Computed values

We ran PBE on Cs$_{4}$BiCl in I4$_{1}$/a, #88 and found that its calculated E$_{gap}$ is 0.00 eV. When RbInMo$_{2}$O$_{8}$ in P$\bar{3}$, #147 is calculated with DD-r2SCANH with spin-orbit coupling, the calculated E$_{gap}$ is 7.24 eV. When Re$_{3}$IrN in P6$_{3}$mc, #186 is calculated with r2SCAN, the calculated E$_{gap}$ is 0.00 eV. We ran HSE06 on SrPb$_{2}$F$_{6}$ in Immm, #71 and found that its calculated E$_{gap}$ is 5.87 eV. We ran r2SCAN on AlBNAs in R3m, #160 and found that its calculated E$_{gap}$ is 0.59 eV. When SrAl$_{2}$S$_{4}$ in P2$_{1}$, #4 is calculated with HSE06, the calculated E$_{gap}$ is 4.96 eV. When NdPS in Pnma, #62 is calculated with GW (G0W0 from r2SCAN) (remark: 4f levels left out), the calculated E$_{gap}$ is 1.03 eV. We ran r2SCAN+U on MgMnSiO$_{4}$ in Pnma, #62 and found that its calculated E$_{gap}$ is 3.59 eV. We ran HSE06@PBE on a 2D sheet of WS$_{2}$ (double layer, interlayer rotation 180°, S–S eclipsed across the interface) and found that its calculated E$_{gap}$ is 2.20 eV. We ran HSE06 on Zr$_{3}$Te$_{2}$S$_{4}$ in P3m1, #156 and found that its calculated E$_{gap}$ is 0.00 eV. When CuWO$_{3}$F$_{2}$ in P2$_{1}$/m, #11 is calculated with r2SCAN, the calculated E$_{gap}$ is 1.89 eV. When Na$_{2}$PbHg$_{3}$Cl$_{12}$ in P2/m, #10 is calculated with HSE06+D3, the calculated E$_{gap}$ is 2.70 eV. When Na$_{2}$GeSeCl$_{2}$ in Pmn2$_{1}$, #31 is calculated with evGW0, the calculated E$_{gap}$ is 1.35 eV. We ran r2SCAN+rVV10 on PbSe in Cmcm, #63 and found that its calculated E$_{gap}$ is 1.16 eV. Experiment gives PbSe (phase not stated) a band gap of 0.26 eV (direct, at L point). When alpha-ZrNI in Pmmn is calculated with HSE06, the calculated E$_{gap}$ is 2.16 eV. We ran r2SCAN on GaAlO$_{3}$(010) surface in Cc, #9 (film 8.4 angstroms in thickness) and found that its calculated E$_{gap}$ is 3.72 eV. When GaAlO3 (alloy, R-3c) is measured, the band gap is 6.45 eV (film, XPS energy-loss onset). We ran rev-vdW-DF2 on MoI$_{4}$F$_{2}$ in I4/mmm, #139 and found that its calculated E$_{gap}$ is 0.00 eV. We ran r2SCAN+D4 on C$_{3}$HN$_{2}$Br$_{2}$ in P$\bar{1}$, #2 (NM calculation) and found that its calculated E$_{gap}$ is 1.81 eV. We ran WC on Mo$_{2}$IrCu in P4mm, #99 and found that its calculated E$_{gap}$ is 0.00 eV. When CaLu$_{2}$HfO$_{6}$ in P$\bar{1}$, #2 is calculated with r2SCAN, the calculated E$_{gap}$ is 5.30 eV. When Cd$_{2}$BeSi$_{2}$O$_{7}$ in P$\bar{4}$2$_{1}$m, #113 is calculated with an optimally tuned hybrid with spin-orbit coupling, the calculated E$_{gap}$ is 5.62 eV. We ran HSE06 on BiHg$_{2}$BeF$_{7}$ in Pc, #7 and found that its calculated E$_{gap}$ is 4.07 eV. We ran HSE06 on Ta3I7 in C2/m and found that its calculated E$_{gap}$ is 1.33 eV. When TlSbP$_{2}$Se$_{6}$ in P2$_{1}$, #4 is calculated with r2SCAN+rVV10, the calculated E$_{gap}$ is 1.27 eV. As measured, TlSbP2Se6 (P21) has a band gap of 1.68 eV (powder, diffuse reflectance). We ran GW (G0W0 from PBE) on rock-salt NaF (P = 6 GPa) and found that its calculated E$_{gap}$ is 11.37 eV. In the lab, NaF (Fm-3m) at ambient pressure shows a band gap of 11.5 eV (approximate). When LiNbO$_{3}$ in P4$_{2}$/mnm, #136 is calculated with HSE06, the calculated E$_{gap}$ is 2.94 eV. In experiments on LiNbO3 (R3c), the optical gap is 3.85 eV (optical absorption). When MgB$_{2}$C$_{2}$ in P$\bar{3}$m1, #164 is calculated with HSE06, the calculated E$_{gap}$ is 2.97 eV. When Ra$_{2}$PtUO$_{6}$ in I4/m, #87 is calculated with HSE06, the calculated E$_{gap}$ is 2.27 eV. When CuCdSbSe$_{4}$ in I$\bar{4}$, #82 is calculated with HSE06, the calculated E$_{gap}$ is 0.96 eV. We ran r2SCAN on Cs$_{2}$TlAlF$_{6}$ in Fm$\bar{3}$m, #225 and found that its calculated E$_{gap}$ is 6.08 eV. We ran HSE06 on Cs$_{2}$Li$_{6}$SeS$_{3}$ in Cm, #8 and found that its calculated E$_{gap}$ is 4.08 eV. We ran PBE on D022 VPt3 in I4/mmm (-1% uniaxial strain along [110]) and found that its calculated E$_{gap}$ is 0.00 eV.